DFT results

MACE-MPA-0+D3(BJ) (machine-learned potential) run on AgAlCOCl4 (P-1) finished: cell volume per atom = 25.3 Å³ per atom
DFT-PBEsol run on LaLu2NbO7 (Cmcm) finished: cell volume per atom = 13.0 Å³ per atom
DFT-PBEsol run on BaCo4InO7 (F-43m) finished: cell volume per atom = 12.6 Å³ per atom
DFT (r2SCAN) run on cubic Tb2O3 finished: cell volume per atom = 15.2 Å³ per atom [lab value: volume 15.36 Å³/atom (diffraction)]